DFT results

| compound | space group | system | theory | remark | result | experiment |
|---|---|---|---|---|---|---|
| monoclinic RhLa₄Si | C2/c, monoclinic | - | r2SCAN meta-GGA | - | lightness (L*) 79; colour parameter a* -1; CIE b* 4; C* (CIELAB color) 4 | - |
| tetragonal Ir₂USi₂ | I4/mmm, tetragonal | - | r2SCAN meta-GGA | - | mean atomic volume 16.5 Å³/atom | Ir2USi2 (P4/nmm): volume = 16.25 Å³/atom (diffraction) |
| orthorhombic Nb₂LiO₄ | Pnnm, orthorhombic | - | PBEsol+DMFT at 600 K, paramagnetic | - | DMFT mass enhancement 1.19; Sommerfeld constant per formula unit calculated within DMFT 10.7 mJ/(mol K²); maximum instantaneous local moment along a single axis (DMFT) 1.52 Bohr magnetons; largest persistent on-site moment along one axis in the paramagnetic DMFT solution 0.20 Bohr magnetons; gap in the paramagnetic DMFT spectral function 0.0 eV | - |
| tetragonal CaSr₂SbBrCl₂ | P4/mmm, tetragonal | - | PBEsol+D3 | - | incompressibility 33 GPa | - |
| tetragonal SnZnTi₆ | P4/mmm, tetragonal | - | DFT-LDA | - | DOS within ~0.4 eV of E_F 1.363 states/eV per atom | - |
| monolayer PtTe2 on Cr(110) | - | - | r2SCAN+rVV10 with HSE06 band edges | this method failed a lab check: a barrier's change between two contacts, against spectra | n-type SBH 1.042 eV; p-type SBH -0.391 eV | - |
| rhombohedral Sc₂PC | R3̄m, rhombohedral | lattice parameters set to Sc₂PO values | r2SCAN meta-GGA | - | phonon contribution to the basal-plane electrical resistivity at 300 K 13.44 μΩ·cm; phonon resistivity ρ_ph parallel to c at T = 300 K 15.40 μΩ·cm; λ 0.383; mean free path of electrons at 300 K 7.839 nm | - |
| glassy Sb₅₅Sn₇Se₃₈ | - | - | r2SCAN+rVV10 | a learned potential made the glass | harmonic phonon specific heat at 500 K 0.234 J/(g K); harmonic phonon specific heat at 600 K 0.235 J/(g K) | - |
| monoclinic NpTl₂K₃S₆ | C2/m, monoclinic | - | r2SCAN+rVV10 | - | N(E_F) 0.43 per eV per atom | - |
| β-ZnC₂O₄ | - | fluorine-on-oxygen substitution (F_O), Wyckoff position 4e (0.2, 0.2, 0.82), at the chemical potential limit most favorable to the defect | r2SCAN with HSE06 band edges | further charges may be stable | defect formation energy ΔH_D,q (q = +1, E_F = E_V) -0.82 eV; defect formation energy ΔH_D,q (q = 0, E_F = E_V) 2.42 eV; defect formation energy ΔH_D,q (q = -1, E_F = E_V) 6.51 eV | - |
| cubic Sc₂GeSe₄ | Fd3̄m, cubic | native selenium interstitial (Seᵢ) | r2SCAN+rVV10 with HSE06 band edges | further charges may be stable | (2-/0) defect level above the top of the valence band 0.52 eV; (2-/0) defect level below the bottom of the conduction band 0.72 eV | - |
| K2NiF4-type ZrBa₂O₄ | - | - | r2SCAN meta-GGA | - | mean atomic volume 16.9 Å³/atom | volume = 17.16 Å³/atom (diffraction) |
| monoclinic Cs₂PtC₄N₄Br₂ | C2/c, monoclinic | - | r2SCAN meta-GGA | - | shortest C–N bond length 1.16 Å; shortest Pt–C bond length 2.00 Å; shortest Pt–Br bond length 2.51 Å; shortest Cs–N bond length 3.15 Å | - |
| orthorhombic PrScO₃(100) deposited on cubic AlP(110) | - | - | r2SCAN+rVV10 | - | separation work 2.02 J m-2; minimum atom–atom distance between film and substrate 1.78 Å; interfacial dipole energy -1.33 eV | - |
| Hf3Ag5 | P4/mmm | - | r2SCAN meta-GGA | - | average Bader charge of Hf 0.45 e; average Bader charge of Ag -0.27 e | - |
| monoclinic PuIn₃Cl₆ | P2₁/c, monoclinic | - | r2SCAN+U | - | calculated direct band gap 1.94 eV; calculated band gap including spin-orbit coupling 1.78 eV | - |